First-principles data

Co3Rh [P4/mmm, tetragonal] / PBEsol+DMFT / Sommerfeld coefficient γ: 49.00 mJ/(mol K²)
Bi3Ca [Cmcm, orthorhombic] / r²SCAN+rVV10 / distance to the convex hull: 50 meV atom⁻¹ / cohesive energy (E_coh): 2.89 eV per atom / DOS at E_F: 0.56 per eV per atom / bare Sommerfeld coefficient: 5.24 mJ/(mol K²) / calculated density: 8.82 g/cm³ / energy of formation including the spin-orbit interaction: -0.427 eV per atom
CoCr3Nb2 [R-3m, rhombohedral] / PBEsol+DMFT / Sommerfeld coefficient γ: 32.064 mJ/(mol K²)
Rh9CrW2 [P4/mmm, tetragonal] / r²SCAN / distance to the convex hull: 15 meV atom⁻¹ / cohesive energy (E_coh): 5.92 eV per atom / DOS at E_F: 0.72 per eV per atom / bare Sommerfeld coefficient: 20.4 mJ/(mol K²) / calculated density: 13.33 g/cm³ / energy of formation including the spin-orbit interaction: -0.217 eV per atom
Sr4GaTaO8 [Cmmm] / r²SCAN / vibrational contribution to the entropy at 50 K: 25 J/(mol K) / vibrational contribution to the entropy at 100 K: 95 J/(mol K) / vibrational contribution to the entropy at 200 K: 232 J/(mol K) / vibrational contribution to the entropy at 298 K: 339 J/(mol K) / vibrational contribution to the entropy at 600 K: 557 J/(mol K) / vibrational contribution to the entropy at 1000 K: 729 J/(mol K)
CoRh2Se6 [C2/m, monoclinic] / PBEsol+DMFT / Sommerfeld coefficient γ: 8.100 mJ/(mol K²)
Sn7Co2Y3 [Cmmm, orthorhombic] / r²SCAN / distance to the convex hull: 66 meV atom⁻¹ / cohesive energy (E_coh): 4.13 eV per atom / DOS at E_F: 0.54 per eV per atom / bare Sommerfeld coefficient: 15.2 mJ/(mol K²) / calculated density: 7.33 g/cm³ / energy of formation including the spin-orbit interaction: -0.415 eV per atom
Fe2CoGe [P4/mmm] / r²SCAN / distance to the convex hull: 91 meV atom⁻¹ / cohesive energy (E_coh): 4.53 eV per atom / DOS at E_F: 0.62 per eV per atom / bare Sommerfeld coefficient: 5.84 mJ/(mol K²) / calculated density: 8.27 g/cm³
La2MnIr4Ga3 [P-4m2] / r²SCAN / distance to the convex hull: 0.0 meV atom⁻¹ / cohesive energy (E_coh): 5.58 eV per atom / DOS at E_F: 0.36 per eV per atom / bare Sommerfeld coefficient: 8.5 mJ/(mol K²) / calculated density: 11.5 g/cm³ / energy of formation including the spin-orbit interaction: -0.756 eV per atom
hexagonal dicobalt germanide (Co2Ge) [P63/mmc, hexagonal], double counting: fixed, bands: pbesol, kelvin: 600 / PBEsol+DMFT at 600 K with a fixed double counting / magnetic-ion share of the DMFT DOS at the gap edge where that share is smaller (0 if gapless or if a wide band sets the gap): 0.00 % / electronic heat capacity coefficient by DMFT: 15.3 mJ/(mol K²)
skutterudite Pt4CeGe12 / r²SCAN / distance to the convex hull: 16 meV atom⁻¹ / cohesive energy (E_coh): 4.71 eV per atom / DOS at E_F: 0.60 per eV per atom / bare Sommerfeld coefficient: 23.8 mJ/(mol K²) / calculated density: 9.21 g/cm³ / energy of formation including the spin-orbit interaction: -0.395 eV per atom; vs observed: Sommerfeld coefficient = 105.1 mJ/(mol K²) (filled skutterudite)
Al4NiCe [Cmcm, orthorhombic] / r²SCAN / distance to the convex hull: 1 meV atom⁻¹ / cohesive energy (E_coh): 4.39 eV per atom / DOS at E_F: 0.53 per eV per atom / bare Sommerfeld coefficient: 7.50 mJ/(mol K²) / calculated density: 4.80 g/cm³; vs observed: Sommerfeld coefficient = 175.2 mJ/(mol K²) (extrapolated to 0 K, from the heat capacity, on a single crystal)